First-principles data

r2SCAN run on tantalum monoboride (TaB) [Cmcm, No. 63], (001) in-plane biaxial strain of -0.5% finished: unit cell dimension a = 3.265 Å, cell length b = 8.649 Å, lattice parameter c = 3.166 Å, density = 14.24 g/cm3, average distance from each atom to its closest neighbor = 2.143 Å, d_min(Ta–first shell) = 2.391 Å [experiment: TaB (Cmcm): a = 3.28, b = 8.67, c = 3.15 Å (polycrystal, X-ray diffraction, on the paper's own axes); unstrained TaB (Cmcm): density = 14.3 g/cm³ (given as specific gravity)]
r2SCAN+rVV10 with HSE06 band edges run on 2H-tungsten disulphide [P6_3/mmc, No. 194], H-on-S substitution, in the growth limit that most favours this defect finished: midgap formation energy = 2.38 eV
r2SCAN run on Ba2GdO4 [I4/mmm, No. 139] finished: L* (CIELAB colour) = 57, a* = 1, b* coordinate in CIELAB colour space = 55, CIE 1976 a,b chroma = 55
r2SCAN run on TbSnGe [Cmcm, No. 63] finished: ρ_a(300 K) = 18 μΩ·cm, b-axis resistivity at 300 K = 54 μΩ·cm, c-axis resistivity at 300 K = 12 μΩ·cm
r2SCAN run on CdSnS [P3m1, No. 156], (0001) in-plane biaxial strain of -1.2% finished: volume per atom = 23.6 Å³/atom
PET-MAD-S 1.6 (machine-learned potential) run on RuAsTe [P2_1/c, No. 14] finished: volume per atom = 20.1 Å³/atom
r2SCAN+U run on HfV3O9 [C2, No. 5] finished: density = 4.49 g/cm3, E_hull (compound itself excluded from the hull) = 70 meV atom⁻¹
r2SCAN run on ZrMnRuRh [F-43m, No. 216] finished: logarithmic derivative of the magnetic moment with respect to volume = 0.37, B = 183 GPa
r2SCAN run on VPd2Au [P4/mmm] finished: closest V–Pd contact distance = 2.68 Å, Au–Au nearest-neighbor distance = 2.79 Å
r2SCAN+rVV10 with HSE06 band edges run on Cd3BeSe4 [P-43m, No. 215], missing Be atom finished: zero-phonon line for electron capture in charge state -1 = 1.19 eV, relaxation energy E_rel (electron capture, initial charge -1) = 0.56 eV, average phonon energy ⟨ħω⟩ for electron trapping at a defect of charge -1 = 16 meV, lower bound on the electron–phonon coupling strength (Huang–Rhys S) for electron capture at defect charge -1 = 36.1, classical NMP barrier (e⁻ capture, initial charge state -1) = 0.17 eV, vertical emission energy for radiative electron capture by the -1 state = 0.62 eV
r2SCAN+U run on SrNiRuO6 [C2, No. 5] finished: Ni 3d electron count per atom (filled states) = 7.9, barycentre of the filled part of the Ni 3d band referenced to the valence band edge E_v = -4.38 eV, Ru 4d electron count per atom (filled states) = 5.4, barycentre of the filled part of the Ru 4d band referenced to the valence band edge E_v = -4.97 eV, O 2p electron count per atom (filled states) = 4.8, barycentre of the filled part of the O 2p band referenced to the valence band edge E_v = -3.32 eV
r2SCAN run on TiGa2 [I41/amd] finished: resistivity–mean free path product along the worst axis = 31.4 ×10⁻¹⁶ Ω m²
Boltzmann equation in r2SCAN+rVV10 run on Zn4SeS3 [R3m] finished: coherence fraction κ_C/(κ_P + κ_C) at 300 K from r2SCAN BTE calculations = 2.00 %, lattice thermal conductivity anisotropy ratio κ_max/κ_min at 300 K (BTE, r2SCAN) = 1.11, smallest eigenvalue of the κ_L tensor at 300 K (r2SCAN-BTE) = 17.88 W/m-K, mean phonon Γ/ω at 300 K (r2SCAN BTE) = 1.50 %, direction-averaged lattice contribution to the thermal conductivity at 300 K from Boltzmann transport theory at the r2SCAN level = 19.14 W/m-K
r2SCAN with HSE06 band edges run on ZrIr2/diamond (001) Schottky contact (remark: this method failed its lab check) finished: φ_Bn = 4.19 eV, φ_Bp = 1.10 eV
r2SCAN run on Ir2InGa2 [P4/mbm, No. 127] finished: L* (CIELAB colour) = 79, a* = -2, b* coordinate in CIELAB colour space = -1, CIE 1976 a,b chroma = 2
PET-MAD-S 1.6+D3(BJ) (machine-learned potential) run on LaFBrI [R3m, No. 160] finished: frequency of the lowest Γ-point optical mode (negative values denote imaginary frequencies) = 72.75 1/cm
r2SCAN+rVV10 run on amorphous Ge28Si17Te29Se26 (remark: a learned potential made the glass) finished: Born effective charge averaged over Ge atoms = 1.70 e, Born effective charge averaged over Se atoms = -1.69 e, Born effective charge averaged over Si atoms = 2.02 e, Born effective charge averaged over Te atoms = -1.32 e
r2SCAN run on InSiP3 [Pnma, No. 62] finished: EFG tensor eigenvalue V_zz for In = -10.6 ×10²¹ V/m², EFG asymmetry parameter η at the In site = 0.62, In quadrupolar coupling constant C_Q (absolute value) = 198 MHz, highest NQR transition frequency for In = 31.9 MHz, EFG tensor eigenvalue V_zz for Si = 0.57 ×10²¹ V/m², EFG asymmetry parameter η at the Si site = 0.32
HSE06 + SOC run on Ca2GaGeP [P21/m], holes finished: Seebeck coefficient at 300 K and a carrier concentration of 1e+18 cm⁻³ = 359 uV/K, Seebeck coefficient at 300 K and a carrier concentration of 1e+19 cm⁻³ = 173 uV/K, Seebeck coefficient at 300 K and a carrier concentration of 1e+20 cm⁻³ = 53 uV/K
r2SCAN+U run on trirutile Cr2MoO6, T = 600 K finished: frequency at which the normalised accumulated lattice thermal conductivity reaches 50% = 97 1/cm, frequency at which the normalised accumulated lattice thermal conductivity reaches 90% = 271 1/cm
r2SCAN run on Rb3Er(PO4)2 [P-3m1, No. 164] finished: Rb 4p electron count per atom (filled states) = 6.0, barycentre of the filled part of the Rb 4p band referenced to the valence band edge E_v = -9.05 eV, Er 5d electron count per atom (filled states) = 1.3, barycentre of the filled part of the Er 5d band referenced to the valence band edge E_v = -3.73 eV, P 3p electron count per atom (filled states) = 1.1, barycentre of the filled part of the P 3p band referenced to the valence band edge E_v = -4.68 eV
r2SCAN run on LiTlF4 [I41/a] finished: EFG tensor eigenvalue V_zz for Li = 0.111 ×10²¹ V/m², EFG asymmetry parameter η at the Li site = 0.00, Li quadrupolar coupling constant C_Q (absolute value) = 0.107 MHz, highest NQR transition frequency for Li = 0.054 MHz, EFG tensor eigenvalue V_zz for Tl = -2.42 ×10²¹ V/m², EFG asymmetry parameter η at the Tl site = 0.00
r2SCAN run on Rh2VIn [I4/mmm, No. 139] finished: net magnetization = 0.00 μB/atom
r2SCAN run on Ni3VTe2Se2 [Cmm2, No. 35] finished: bulk modulus = 41 GPa
HSE06 run on CrCdAlF6 [P312, No. 149] finished: density = 3.435 g/cm3, average distance from each atom to its closest neighbor = 2.036 Å, unit cell dimension a = 5.631 Å
r2SCAN+rVV10 run on Ba6RhIr [C2/m, No. 12] finished: average Ba Bader charge = 0.65 e, average Rh Bader charge = -1.85 e, average Ir Bader charge = -2.02 e
r2SCAN+rVV10 run on Im-3m Nb(110) on 4H SiC(10-10) finished: minimum interfacial distance = 2.10 Å, dipole potential step across the interface = -0.20 eV
r2SCAN run on CsNbO(SO4)2 [Pnma, No. 62] finished: distance to the convex hull = 0.0 meV atom⁻¹, cohesion energy = 4.94 eV/atom, density = 3.47 g/cm3
r2SCAN run on LaPdCuGe2 [I-4m2, No. 119] finished: plasma energy ħω_p = 5.4 eV, ⟨v_F²⟩^(1/2) = 0.77 ×10⁶ m/s, D(E_F) including both spins = 0.36 per eV per atom, EPC constant λ = 0.39, λ_tr = 0.40, phonon energy ħω where cumulative λ_tr(ω) reaches λ_tr/2 = 12 meV
r2SCAN+rVV10 run on orthorhombic Au2O3 (100)/cubic CdF2 (111) stack finished: separation work = 0.57 J m-2, minimum interfacial distance = 2.03 Å, dipole potential step across the interface = 0.21 eV
r2SCAN run on Ti6Sn2ON [C2/m] finished: resistivity–mean free path product along the worst axis = 24.3 ×10⁻¹⁶ Ω m²
r2SCAN run on Y/CdZnTe2 (001) Schottky contact finished: interfacial energy per unit area (γ_int) = -2.21 J m-2